Computed values

L12 Rh3Zr (Pm-3m, #221) by PET-OMAD-S (machine-learned potential) -> lowest optical phonon at the zone centre (negative if imaginary) 155.4 cm⁻¹, mean linear thermal expansion coefficient at 300 K 10.08 10⁻⁶/K, mean Grüneisen parameter at 300 K 2.425, heat capacity at constant pressure at 300 K 96.72 J/(mol K), entropy at 298.15 K 130.36 J/(mol K)
cubic InNi2Ta (Fm-3m, #225) by PET-OMAD-S (machine-learned potential) -> lowest optical phonon at the zone centre (negative if imaginary) 137.5 cm⁻¹, mean linear thermal expansion coefficient at 300 K 12.81 10⁻⁶/K, mean Grüneisen parameter at 300 K 2.539, heat capacity at constant pressure at 300 K 98.60 J/(mol K), entropy at 298.15 K 152.16 J/(mol K)
hexagonal MoZrN2 (P-6m2, #187) by PBEsol -> lowest optical phonon at the zone centre (negative if imaginary) 133.9 cm⁻¹, mean linear thermal expansion coefficient at 300 K 6.028 10⁻⁶/K, thermal expansion coefficient across the c axis at 300 K 17.39 10⁻⁶/K, thermal expansion coefficient along the c axis at 300 K -16.70 10⁻⁶/K, mean Grüneisen parameter at 300 K 1.777, heat capacity at constant pressure at 300 K 80.68 J/(mol K)
cubic AlYLaMg (F-43m, #216) by PBEsol -> lowest optical phonon at the zone centre (negative if imaginary) 140.4 cm⁻¹, mean linear thermal expansion coefficient at 300 K 12.27 10⁻⁶/K, mean Grüneisen parameter at 300 K 1.210, heat capacity at constant pressure at 300 K 98.04 J/(mol K), entropy at 298.15 K 147.20 J/(mol K)
pyrite-type SiAs2 (Pa-3, #205) by r²SCAN -> lowest optical phonon at the zone centre (negative if imaginary) 112.8 cm⁻¹, mean linear thermal expansion coefficient at 300 K 10.96 10⁻⁶/K, mean Grüneisen parameter at 300 K 1.438, heat capacity at constant pressure at 300 K 69.66 J/(mol K), entropy at 298.15 K 84.54 J/(mol K)
orthorhombic ordered Al0.5In0.5N (Pmn2_1, #31) by r²SCAN -> lowest optical phonon at the zone centre (negative if imaginary) 106.0 cm⁻¹, mean linear thermal expansion coefficient at 300 K 3.456 10⁻⁶/K, mean Grüneisen parameter at 300 K 0.768, heat capacity at constant pressure at 300 K 34.90 J/(mol K), entropy at 298.15 K 32.18 J/(mol K)
cubic AgMoHf2 (Fm-3m, #225) by PET-OMAD-S (machine-learned potential) -> lowest optical phonon at the zone centre (negative if imaginary) 137.5 cm⁻¹, mean linear thermal expansion coefficient at 300 K 8.976 10⁻⁶/K, mean Grüneisen parameter at 300 K 1.823, heat capacity at constant pressure at 300 K 97.84 J/(mol K), entropy at 298.15 K 154.80 J/(mol K)
cubic PdTiSi (F-43m, #216) by PET-OMAD-S (machine-learned potential) -> lowest optical phonon at the zone centre (negative if imaginary) 259.8 cm⁻¹, mean linear thermal expansion coefficient at 300 K 7.287 10⁻⁶/K, mean Grüneisen parameter at 300 K 1.508, heat capacity at constant pressure at 300 K 67.53 J/(mol K), entropy at 298.15 K 77.61 J/(mol K)
scheelite-type BaWO4 (I41/a), started as C2/c by r²SCAN -> lowest optical phonon at the zone centre (negative if imaginary) 61.63 cm⁻¹, mean linear thermal expansion coefficient at 300 K 11.49 10⁻⁶/K, mean Grüneisen parameter at 300 K 1.141, heat capacity at constant pressure at 300 K 117.48 J/(mol K), entropy at 298.15 K 154.02 J/(mol K); vs experiment: linear thermal expansion coefficient 23 10⁻⁶/K (single crystal, along c, 298.15 to 573.15 K), heat capacity 133.8 J/(mol K) (298 K), standard entropy 154.1 J/(mol K) (298 K)
cubic InSc7 (Fm-3m, #225) by PBEsol -> lowest optical phonon at the zone centre (negative if imaginary) 85.62 cm⁻¹, mean linear thermal expansion coefficient at 300 K 10.65 10⁻⁶/K, mean Grüneisen parameter at 300 K 1.079, heat capacity at constant pressure at 300 K 201.36 J/(mol K), entropy at 298.15 K 291.84 J/(mol K)
NbAu (Cmme) by PBEsol -> lowest optical phonon at the zone centre (negative if imaginary) 43.19 cm⁻¹, mean linear thermal expansion coefficient at 300 K 9.532 10⁻⁶/K, mean Grüneisen parameter at 300 K 2.241, heat capacity at constant pressure at 300 K 49.68 J/(mol K), entropy at 298.15 K 77.56 J/(mol K)
tetragonal AlNiRuTi (P4mm, #99) by r²SCAN -> lowest optical phonon at the zone centre (negative if imaginary) 173.1 cm⁻¹, mean linear thermal expansion coefficient at 300 K 8.139 10⁻⁶/K, thermal expansion coefficient across the c axis at 300 K 6.568 10⁻⁶/K, thermal expansion coefficient along the c axis at 300 K 11.28 10⁻⁶/K, mean Grüneisen parameter at 300 K 1.720, heat capacity at constant pressure at 300 K 92.04 J/(mol K)